Calculated properties

r²SCAN predicts that Al3Ag13 (Amm2) has a product of resistivity and electron mean free path along the least favourable axis of 14.2 ×10⁻¹⁶ Ω m².
PBEsol+DMFT at 600 K with a fixed double counting, paramagnetic gives V3LaSb4 (Cm) (double counting: fixed, bands: pbesol, kelvin: 600) a DMFT-calculated electronic gap of the paramagnet of 0.0 eV, a m*/m_DFT from DMFT of 1.63, a DMFT electronic specific heat coefficient per formula unit of 22.8 mJ/(mol K²), a maximum single-axis long-lived local moment of the paramagnetic phase from DMFT of 0.84 Bohr magnetons and a largest single-axis instantaneous local moment from dynamical mean-field theory of 2.13 Bohr magnetons.
r²SCAN predicts that Au4ZrHf (P4/mmm) has a magnitude of the Zr spin magnetic moment with spin-orbit coupling of 0.23 Bohr magnetons and a total spin magnetic moment with spin-orbit coupling of 0.41 μB per formula unit.
r²SCAN gives Co77B12P11 amorphous alloy (remark: a learned potential made the glass; this method failed its lab check) a lattice thermal conductivity at 300 K of 0.89 W/mK.
MACE-MPA-0 (machine-learned potential) predicts that Ga2B2As3Sb (R3m) has an enthalpy of formation of 0.1 eV/atom.
r²SCAN predicts that Sc2MnPd (P4/mmm) has an unscreened Drude plasma frequency ħω_p of 5.23 eV, a lowest bare plasma energy over all polarisations of 5.01 eV, a ħω of the lowest plasmon of 12.64 eV, a −ε1/ε2 at 633 nm of 0.61, a solar absorptance of an opaque sample of 42 % and a visible light transmission (VLT) through a 10 nm film of 46 %.
r²SCAN predicts that SnHg2SiAs4 (I-4) has a κ-weighted median phonon MFP (r2SCAN, BTE, 300 K) of 18.0 nm and a 4ph scattering rate Γ_4ph normalised by the total rate for heat-carrying modes at 300 K (BTE with r2SCAN force constants) of 31.2 %.
GGA-PBEsol predicts that ordered Zr0.8Ti0.2Mg (P4/mmm) (+2% biaxial strain in the (001) plane) has a mean atomic volume of 21 Å³/atom.
MS0 predicts that Ta2Te3 (C2/m) has an average DOS within approximately ±0.2 eV of the Fermi level of 0.407 states/eV per atom.
r²SCAN predicts that CaCuSi3 (I4mm) has an imaginary part of the interband dielectric function at 3 eV of 20 and an imaginary part of the interband dielectric function at 5 eV of 7.4.
HSE gives MgTeO3 (magnesium tellurite) (Pnma) a theoretical energy band gap of 4.7 eV.
r2SCAN+rVV10 gives Y3LiNa2Se6 (C2/m) a NN Y–Se separation of 2.85 Å, a NN Li–Se separation of 2.92 Å and a NN Na–Se separation of 2.95 Å.
r²SCAN predicts that Zr2ZnC (Cmcm) has an elastic tensor component C44 of 73.8 GPa, an elastic tensor component C55 of 99.6 GPa and an elastic tensor component C66 of 16.7 GPa.
r²SCAN gives FeMnSi2 (P4/mmm) (remark: metallic, and in good metals electrons carry most of the heat) a B/G of 2.08, a longitudinal acoustic velocity of 7.70 km/s, a shear wave velocity of 4.17 km/s, a Debye-averaged speed of sound of 4.65 km/s, a θD of 634 K and a minimal lattice thermal conductivity (k_min) of 1.9 W/mK.
r²SCAN predicts that Cu3NiLi (Cmcm) has a mean atomic volume of 11 Å³/atom.
r2SCAN+U gives WCrMg2O6 (P2_1/c) a mean atomic volume of 10 Å³/atom.
r²SCAN predicts that In2Sr2Ba3 (R-3m) has an elastic tensor component C11 of 32.0 GPa, an elastic tensor component C12 of 16.9 GPa, an elastic tensor component C13 of 10.2 GPa, an elastic tensor component C33 of 32.4 GPa, an elastic tensor component C44 of 11.4 GPa and an elastic tensor component C14 of -0.2 GPa.
r2SCAN+rVV10 gives KAlBr4 (Pnna) a mean atomic volume of 32 Å³/atom.
r²SCAN predicts that IrGdBa3O6 (R-3c) has an E_above_hull of 0.0 meV atom⁻¹, a cohesive energy of 5.79 eV/atom, a crystallographic density Dx of 7.93 g cm⁻³ and a formation energy with SOC of -2.675 eV/atom.
rev-vdW-DF2 gives IrAsSe (P2_13) a theoretical energy band gap of 1.3 eV.
r2SCAN+U gives SrCoF4 (P21) a maximum local spin magnetic moment μ_spin within a sphere of 2.62 Bohr magnetons and an energy of the lowest competing magnetic order relative to the lowest altermagnetic order of -16 meV per magnetic atom.
r²SCAN gives YbB12 (Fm-3m) a bulk modulus of 215 GPa. Measurements on it find a bulk modulus of 201.5 GPa (single crystal, 0 K, ultrasonic pulse-echo).
r²SCAN gives PtNiSi (Pnma) a mean Ni Bader volume of 12.2 Å³, a mean Pt Bader volume of 20.5 Å³ and a mean Si Bader volume of 8.9 Å³.
r²SCAN gives epsilon-FeSi-type nickel monosilicide an imaginary part of the interband dielectric function at 0.5 eV of 76, an imaginary part of the interband dielectric function at 0.75 eV of 42, an imaginary part of the interband dielectric function at 1 eV of 40, an imaginary part of the interband dielectric function at 1.25 eV of 39, an imaginary part of the interband dielectric function at 1.5 eV of 39 and an imaginary part of the interband dielectric function at 2 eV of 21.
r²SCAN predicts that Al2Pd4La3 (C2/m) has a principal EFG component Vzz at the Al site of 2.49 ×10²¹ V/m², an EFG asymmetry (Al) of 0.18, a magnitude of the Al quadrupole coupling constant of 8.82 MHz and a highest-frequency Al NQR line of 2.63 MHz.
Boltzmann equation in PET-MAD, on a structure that the potential relaxed and DFT didn't gives Hg3TeO6 (Ia-3) (temperature: 300) a directionally averaged lattice contribution to the thermal conductivity at 300 K (MLFF + BTE) of 1.70 W/mK, a MLIP-BTE lattice thermal conductivity κL in the best-conducting direction at 300 K of 1.70 W/mK, a lattice contribution to the thermal conductivity at 300 K, minimized over direction (Boltzmann equation, ML interatomic potential) of 1.70 W/mK, a κL anisotropy (max/min) at 300 K from the phonon BTE with an ML potential of 1.00, a mean lattice contribution to the thermal conductivity at 300 K with all elements monoisotopic (Boltzmann equation, machine-learnt potential) of 1.70 W/mK and a mean relative phonon linewidth at 300 K (BTE, machine-learning potential) of 1.50 %.
LDA predicts that AlHf7C2N2 (Pmm2) has a theoretical energy band gap of 0.0 eV.
r²SCAN gives Co2TiSi6 (P-3m1) (-1% biaxial strain in the (11-20) plane) a strain perpendicular to the (11-20) plane of 0.835 %.
r²SCAN gives the (0001) LiNbO3-type magnesium metastannate surface (remark: may be polar) a surface energy of 1.8 J/m².
r²SCAN gives Al3Ga2NiY3 (P-62m) a plasma frequency of 2.62 eV, an RMS Fermi velocity of 4.33 ×10⁵ m/s, a ρ·λ of 32.8 ×10⁻¹⁶ Ω m², a minimum unscreened plasma frequency of 2.32 eV, a maximum Drude plasma frequency of 2.76 eV and a ρ0λ along the best axis of 31.8 ×10⁻¹⁶ Ω m².
r²SCAN gives Rh4FeV4 (I4/mmm) a bulk modulus of 224 GPa.
r²SCAN predicts that AuRh2V2 (P4/mbm) has a DOS at the Fermi level (SOC included) of 0.79 per eV per atom.